{"formula": "Hg₂Pb₂SSe₃", "sg": "P3m1", "xc": "DFT-PBEsol", "V/N [Å3/atom]": 32}
{"formula": "CdZn2HgSeTe3", "sg": "Cm", "xc": "hybrid DFT (HSE06)", "V/N [Å3/atom]": 30}
{"formula": "beta-BaH₂O₂", "xc": "DFT (r2SCAN)", "V/N [Å3/atom]": 12, "measured": "volume 12.48 Å³/atom (250 K, diffraction)"}
{"formula": "LaS₂Y", "sg": "R3m", "xc": "DFT (r2SCAN)", "V/N [Å3/atom]": 24}